{"compound": "zinc-blende ZnS", "space_group": "F-43m", "system": "-1.5% uniaxial strain along [111]", "method": "GGA-PBE", "elastic strain energy [meV/atom]": 1.617, "uniaxial stress (+ tensile, − compressive) [GPa]": -1.684}
{"compound": "CrFeMn2O6", "space_group": "#73", "method": "r2SCAN+U", "maximum local magnetic moment [μ_B]": 3.95, "volume magnetization μ_0M [T]": 0.22, "magnetic energy difference ΔE = E_other − E_FM (lowest-energy other order) [meV per magnetic atom]": -37}
{"compound": "AlCrCl6", "space_group": "R3", "system": "double counting: following, kelvin: 600", "method": "PBEsol+DMFT at 600 K, paramagnetic", "calculated energy gap of the paramagnetic state from dynamical mean-field theory [eV]": 2.4, "maximum single-axis long-lived local moment of the paramagnetic phase from DMFT [μ_B]": 3.1, "largest equal-time local moment along one axis in DMFT [μ_B]": 3.22}
{"compound": "SnIn2Na", "space_group": "#123", "method": "PBEsol with the coupling to phonons", "γ [mJ/(mol K²)]": 6.09}
{"compound": "PdPtSi", "space_group": "#156", "system": "[1-100], [0001] shear strain component = +3%", "method": "GGA-PBEsol", "calculated band gap [eV]": 0.00}
{"compound": "rubidium hexachlorotechnetate(IV) (Rb2TcCl6)", "space_group": "#225", "method": "r2SCAN+rVV10", "maximum local magnetic moment [μ_B]": 2.07, "volume magnetization μ_0M [T]": 0.00, "magnetic energy difference ΔE = E_other − E_FM (lowest-energy other order) [meV per magnetic atom]": -10}
{"compound": "TlCsC4O4", "space_group": "#8", "method": "r²SCAN", "formation energy [eV atom⁻¹]": -0.88}
{"compound": "AlB2-type lutetium diboride", "space_group": "#191", "method": "PET-OMAD-S (machine-learned potential)", "C44 [GPa]": 148.8, "Poisson's ratio (Hill)": 0.197, "isotropic aggregate V_P [km/s]": 6.002, "shear sound speed (polycrystalline) [km/s]": 3.685, "elastic Debye temperature θ_D [K]": 545.7}
{"compound": "KOH·3H2O", "space_group": "#35", "method": "r2SCAN+rVV10", "volume per atom [Å³/atom]": 7.9}
{"compound": "zinc-blende BP", "space_group": "F-43m", "system": "+2.4% uniaxial strain along [001], other dimensions held", "experiment": "unstrained BP (F-43m): band gap 2.1 eV", "method": "GW (G0W0 from PBE)", "calculated band gap [eV]": 1.78}
{"compound": "In3AlAs2Te3", "space_group": "Cm", "method": "HSE", "formation energy [eV atom⁻¹]": -0.43}
{"compound": "ZnGeN2", "space_group": "R-3m", "system": "-1.2% biaxial strain in the (0001) plane", "experiment": "unstrained ZnGeN2 (Pna21): band gap 3.2 eV", "method": "mBJ", "calculated smallest direct gap [eV]": 2.561}
{"compound": "AlGa2InP4", "space_group": "#111", "method": "GGA-PBEsol", "elastic Debye temperature θ_D [K]": 400.2}
{"compound": "sodium orthotantalate (Na3TaO4)", "space_group": "#13", "method": "r2SCAN, of the electrons alone, at long wavelengths", "index of refraction": 1.774, "linear birefringence": 0.142}
{"compound": "BaZr(PO4)2", "space_group": "P-3m1", "method": "r2SCAN+rVV10", "volume per atom [Å³/atom]": 14.9}
{"compound": "LuPtTe", "space_group": "P4/nmm", "method": "r2SCAN+rVV10", "crystal density [g/cm^3]": 11.96, "decomposition energy ΔE_d (compound minus competing phases) [meV/atom]": 200, "atomization energy per atom [eV atom⁻¹]": 5.57, "D(E_F) [per eV per atom]": 0.29}